DFT results

When CsNbMoO6 (space group #76) is calculated with r2SCAN, the largest longitudinal piezoelectric stress coefficient is 2.83 C/m², the largest longitudinal piezoelectric strain coefficient is 30.2 pC/N, the largest longitudinal piezoelectric voltage coefficient is 126.8 mV m/N, the largest piezoelectric shear coefficient is 49.9 pC/N, the hydrostatic piezoelectric coefficient is 23.8 pC/N and the largest coupling of a longitudinal thickness vibration is 33.4 %. We ran r²SCAN, from the Fermi surface on Na2Au (space group #140) and found that its mean plasma frequency is 5.76 eV. We ran r²SCAN with independent particles and r²SCAN's gap on ZrOSe (space group #129) and found that its electronic permittivity by independent particles is 11.32 and its spread of the onset of absorption between polarisations is 0.42 eV. When unstrained BN (cubic (c-BN), F-43m) is measured, the density is 3.49 g/cm³. We ran PBEsol on BN (space group F-43m) (+2% biaxial strain in the (110) plane) and found that its density is 3.388 g/cm³, its mean distance to the nearest neighbour is 1.569 Å, its shortest distance from B to its first shell of neighbours is 1.569 Å, its longest distance from B to its first shell of neighbours is 1.593 Å and its strain normal to the (110) plane is -0.416 %. When ordered Sc0.5In0.5N (space group #123) is calculated with WC, the computed band gap is 0.57 eV. We ran HSEsol on sulvanite-type Cu3NbTe4 and found that its computed least direct gap is 2.04 eV, its density is 6.39 g/cm³ and its energy above competing phases is -67 meV/atom. When ThTcAl (space group #44) is calculated with r²SCAN+rVV10, the volume is 19.8 Å³/atom. When NaSn2As2 (R-3m) is measured, the volume is 25.55 Å³/atom (diffraction). When NaSn2As2 (space group #166) is calculated with r2SCAN, the volume is 26.0 Å³/atom.